For astatine (At), the ionization energy is 9.32 eV. For radon (Rn), the ionization energy is 10.75 eV. Francium (Fr)'s ionization energy is 4.07 eV. The measured ionization energy of radium (Ra) is 5.28 eV.